{"formula": "triclinic Tl(NO3)2", "sg": "P1, No. 1", "xc": "HSE06 hybrid DFT", "calculated least direct gap [eV]": 3.95, "calculated band gap with spin-orbit coupling [eV]": 3.66, "calculated least direct gap with spin-orbit coupling [eV]": 3.96}
{"formula": "tetragonal Yb2NpO6", "sg": "P42/mnm, No. 136", "xc": "r2SCAN+U", "calculated least direct gap [eV]": 0.96, "calculated band gap with spin-orbit coupling [eV]": 0.75}
{"formula": "monoclinic CsKTiS3", "sg": "C2/c, No. 15", "xc": "r2SCAN+rVV10", "calculated least direct gap [eV]": 1.61}
{"formula": "orthorhombic RbGeON", "sg": "Pca21, No. 29", "xc": "HSE06 hybrid DFT", "calculated least direct gap [eV]": 4.31, "calculated band gap with spin-orbit coupling [eV]": 4.30}
{"formula": "triclinic NpH4I5", "sg": "P1, No. 1", "xc": "HSE06 hybrid DFT", "calculated least direct gap [eV]": 1.75}
{"formula": "tetragonal lanthanum silver oxysulfide", "sg": "P4/nmm, No. 129", "xc": "GW (G0W0@r2SCAN)", "calculated least direct gap [eV]": 2.47, "quasiparticle weight at valence top": 0.77, "quasiparticle weight at conduction bottom": 0.80, "calculated band gap with spin-orbit coupling [eV]": 2.46, "calculated least direct gap with spin-orbit coupling [eV]": 2.46}
{"formula": "trigonal Cu2FeAlO4", "sg": "P-3m1, No. 164", "xc": "HSE06 hybrid DFT", "calculated least direct gap [eV]": 1.88}
{"formula": "tetragonal Cu2CdI4", "sg": "P-42m, No. 111", "xc": "HSE06 hybrid DFT", "calculated least direct gap [eV]": 2.43, "calculated band gap with spin-orbit coupling [eV]": 2.20, "calculated least direct gap with spin-orbit coupling [eV]": 2.20}
{"formula": "trigonal Sr3MgTc2O9", "sg": "P-3m1, No. 164", "xc": "r2SCAN meta-GGA", "calculated least direct gap [eV]": 0.08}
{"formula": "Ba3CaRu2O9", "sg": "P63/mmc", "xc": "HSE06 hybrid DFT", "calculated least direct gap [eV]": 2.74}
{"formula": "Rb2NaInH6", "sg": "Fm-3m", "xc": "r2SCAN meta-GGA", "calculated least direct gap [eV]": 2.11}
{"formula": "monoclinic AgZnGaTe3", "sg": "Cm, No. 8", "xc": "HSE06 hybrid DFT", "calculated least direct gap [eV]": 0.91, "calculated band gap with spin-orbit coupling [eV]": 0.76, "density [g/cm³]": 5.72, "energy above competing phases [meV/atom]": 17}
{"formula": "Ca3Ga2Si3O12 garnet", "xc": "HSE06 hybrid DFT", "calculated least direct gap [eV]": 6.51, "calculated band gap with spin-orbit coupling [eV]": 6.51}
{"formula": "alpha-beryllium iodide", "sg": "Ibam, No. 72", "xc": "HSE06 hybrid DFT", "calculated least direct gap [eV]": 4.98, "calculated band gap with spin-orbit coupling [eV]": 4.39, "calculated least direct gap with spin-orbit coupling [eV]": 4.60}
{"formula": "perovskite holmium cobaltite", "xc": "r2SCANh", "remark": "4f levels left out", "calculated least direct gap [eV]": 2.52}
{"formula": "tetragonal AgHg2GaS4", "sg": "I-42m, No. 121", "xc": "HSE06 hybrid DFT", "calculated least direct gap [eV]": 1.22}
{"formula": "orthorhombic Ca2CeH8", "sg": "Immm, No. 71", "xc": "HSE06 hybrid DFT", "calculated least direct gap [eV]": 2.11, "calculated band gap with spin-orbit coupling [eV]": 2.03, "calculated least direct gap with spin-orbit coupling [eV]": 2.03}
{"formula": "triclinic K2Cu2Cl7", "sg": "P-1, No. 2", "xc": "HSE06 hybrid DFT", "calculated least direct gap [eV]": 0.84}
{"formula": "trigonal LaAlIrO6", "sg": "P-31c, No. 163", "xc": "HSE06 hybrid DFT", "calculated least direct gap [eV]": 2.01}
{"formula": "Tl2LaMnBr8", "sg": "P-1", "xc": "HSE06 hybrid DFT", "calculated least direct gap [eV]": 0.98, "calculated band gap with spin-orbit coupling [eV]": 0.75}
{"formula": "C14H17N3S", "sg": "P-1", "xc": "HSE06 hybrid DFT", "calculated least direct gap [eV]": 2.42, "calculated band gap with spin-orbit coupling [eV]": 2.42}
{"formula": "C8H16BaN4O9S2", "sg": "P-1", "xc": "HSE06 hybrid DFT", "calculated least direct gap [eV]": 3.99, "calculated band gap with spin-orbit coupling [eV]": 3.96}
{"formula": "Tl3In3Se2S4", "sg": "C2/m", "xc": "HSE06 hybrid DFT", "calculated least direct gap [eV]": 1.52}
{"formula": "monoclinic Sc2Pt2SbAs", "sg": "Pm, No. 6", "xc": "HSE06 hybrid DFT", "calculated least direct gap [eV]": 0.42, "calculated band gap with spin-orbit coupling [eV]": 0.22, "calculated least direct gap with spin-orbit coupling [eV]": 0.22}
{"formula": "skutterudite cobalt triarsenide", "xc": "r2SCAN0", "calculated least direct gap [eV]": 1.44, "experiment": "band gap = 0.25 eV (skutterudite, approximate)"}
{"formula": "Rb3Ta2AsS11", "sg": "Cc", "xc": "HSE06+D3", "calculated least direct gap [eV]": 2.86, "experiment": "optical gap = 2.21 eV (powder, electronic absorption spectroscopy)"}
{"formula": "CuCrO2", "sg": "C2/m", "xc": "HSE06 hybrid DFT", "calculated least direct gap [eV]": 3.50, "experiment": "CuCrO2 (R-3m): smallest direct gap = 3.24 eV (powder, 295 K, diffuse reflectance)"}
{"formula": "monoclinic NpHf2Se6", "sg": "C2/m, No. 12", "xc": "r2SCAN+rVV10", "calculated least direct gap [eV]": 1.16, "calculated band gap with spin-orbit coupling [eV]": 1.00}
{"formula": "corundum-type indium oxide", "xc": "HSE06 hybrid DFT", "calculated least direct gap [eV]": 2.78, "density [g/cm³]": 7.27, "energy above competing phases [meV/atom]": 26, "experiment": "density = 7.3115 g/cm³ (α, corundum); In2O3 (bixbyite, Ia-3): optical gap = 3.71 eV"}
{"formula": "rhombohedral NiGeO3", "sg": "R-3, No. 148", "xc": "HSE06 hybrid DFT", "calculated least direct gap [eV]": 4.86, "calculated band gap with spin-orbit coupling [eV]": 4.75}
{"formula": "C11H14O3S2", "sg": "P21", "xc": "HSE06 hybrid DFT", "calculated least direct gap [eV]": 4.32, "calculated band gap with spin-orbit coupling [eV]": 4.24}
{"formula": "triclinic (B3P4H16)(BF4)", "sg": "P1, No. 1", "xc": "HSE06 hybrid DFT", "calculated least direct gap [eV]": 6.99}